First-principles data

* Ba3FeSbO7 [I4mm, No. 107], neutral point defect V(Ba), 2a position, fractional coordinates 0, 0, 0.37, barium-rich environment: r2SCAN+U formation energy 6.9 eV
* wurtzite AlN [P63mc, No. 186], V(Al)–B(Al) pair: HSE (remark: B_Al–v_Al can rearrange into a lower defect) metastable (2+/+) CTL above the VBM 0.14 eV, metastable (2+/+) CTL below the CBM 5.45 eV
* P6422 TaSi2(0001) on P4/nmm LaSF(001): r2SCAN+rVV10 with HSE06 band edges (remark: this method failed a lab check: a barrier's change between two metals on one substrate) n-type Schottky barrier 0.01 eV, p-type Schottky barrier 2.34 eV
* Co2NiPtN [P4/mmm, No. 123]: r²SCAN formation enthalpy 0.0 eV per atom
* AgHgCdInS4(110) slab [I-4, No. 82]: r2SCAN+rVV10 (remark: may be polar) γ_surf 0.6 J/m2
* CsTa2S4 [Pnnm, No. 58]: r2SCAN+rVV10 L* (CIELAB colour) 58, a* 2, b* coordinate in CIELAB colour space -8, chroma in the CIE L*a*b* colour space 8
* Hf7TiO16(001) slab [P-1, No. 2], terminated by 2 O, with HfTi beneath, from the bulk band edges: r²SCAN valence band maximum below the vacuum level 7.0 eV
* Ruddlesden-Popper Ba2ZrO4: r²SCAN volume 17 Å^3/atom; vs measured: volume 17.16 Å³/atom (diffraction)
* In2SeS2 [I41md, No. 109]: r2SCAN+rVV10 lattice thermal conductivity κa at 300 K from r2SCAN BTE calculations 1.45 W/m-K, κ_lat,b (300 K, BTE, r2SCAN) 1.45 W/m-K, r2SCAN BTE lattice thermal conductivity along c at 300 K 1.28 W/m-K, Λ50 at 300 K (phonon BTE, r2SCAN) 18.5 nm, average lattice thermal conductivity κL at 300 K without isotope scattering (Boltzmann transport equation, r2SCAN) 1.40 W/m-K, four-phonon contribution to the total scattering rate of heat-carrying phonons at 300 K (BTE, r2SCAN) 33.9 %
* TiFePd4 [Cmmm, No. 65], neutral point defect V(Ti), 36 atoms per supercell: HSE N(E) within ~0.4 eV of EF 0.390 states/eV per atom, spin polarization ratio near the Fermi energy -24.39 %, total magnetization of the cell 20.26 μ_B, largest atomic spin magnetic moment 3.508 μ_B
* AgHg2GaTe4 [I-42m, No. 121], (001)-plane biaxial strain: -1.2%: DFT-LDA volume 31 Å^3/atom
* In3Ga3P5As [P3m1, No. 156]: WC me* 0.05 m_0
* Pd7Cd [Fm-3m]: r²SCAN density 11.52 g/cm³, mean nearest-neighbour distance 2.795 Å, unit cell dimension a 7.906 Å, average of the 12 shortest interatomic distances from the Cd site 2.795 Å
* HfNi6Ga [P4/mmm]: r²SCAN Hf 5d partial density of states at the Fermi level per eV per Hf atom 0.11, Ni 3d partial density of states at the Fermi level per eV per Ni atom 0.65, Ga 4s partial density of states at the Fermi level per eV per Ga atom 0.014, Ga 4p partial density of states at the Fermi level per eV per Ga atom 0.091
* CsCoScSe3 [Cmcm, No. 63]: r2SCAN+rVV10 magnetic moment per atom 0.0 μ_B/atom
* brezinaite (Cr3S4) [C2/m, No. 12], (001) face, terminated by a half layer of Cr, with S beneath: r²SCAN change in distance of the outermost Cr atoms from the slab midplane on relaxation -1.03 Å
* AgSbS2 [Pnma, No. 62], P = 3 GPa: CHGNet 0.3.0 (machine-learned potential) volume 22 Å^3/atom; vs measured: AgSbS2 (C2/c) at ambient pressure: volume 23.17 Å³/atom (diffraction)
* MgCuGe [P4/nmm, No. 129]: r²SCAN real dielectric function ε1(633 nm) -2.7, imaginary part of the relative permittivity at 633 nm 6.6
* rutile SnO2, point defect Cl(O), growth conditions giving the lowest defect formation energy: r2SCAN with HSE06 band edges (remark: further charges may be stable) defect formation energy E^f for a mid-gap Fermi level 1.43 eV
* Ca2RhZn [Amm2, No. 38]: r²SCAN real dielectric function ε1(633 nm) -4.8, imaginary part of the relative permittivity at 633 nm 13
* GdGeBO5 [P21/c, No. 14]: r2SCAN+U ΔSCF, scaled to measurement estimated position of the lowest-energy 4f–5d absorption of trivalent cerium 3.69 eV
* SrAu2Zn2 [I4/mmm, No. 139]: r²SCAN formation enthalpy -0.6 eV per atom
* Ti2AgCu [P4mm, No. 99]: rVV10 N(E) within ~0.2 eV of EF 0.601 states/eV per atom, Fermi-surface average of vF 3.682 10⁵ m/s
* InGa2AlAs4 [Pmm2], neutral As vacancy (next to 2 Al and 2 In), 32-atom cell: TPSSh calculated width of the largest electronic gap close to EF 0.470 eV, calculated energy of the lowest unoccupied state relative to the highest occupied state 0.000 eV